Calculated properties

According to r2SCAN+U, CaCrLaMnO6 in No. 7 has a cell volume per atom of 11.1 Å³ per atom.
At the r2SCAN+rVV10 level, CsI3LiTl in No. 63 shows a cell volume per atom of 42.4 Å³ per atom.
At the rev-vdW-DF2 level, Hf2SSe7V2 in No. 156 (remark: doubtful: the cell isn't fully relaxed) shows a cell volume per atom of 22.0 Å³ per atom.
Experiment gives CuInMo2O8 (C2/c) a volume of 11.46 Å³/atom (diffraction). According to DFT (r2SCAN), CuInMo2O8 in No. 15 has a cell volume per atom of 11.4 Å³ per atom.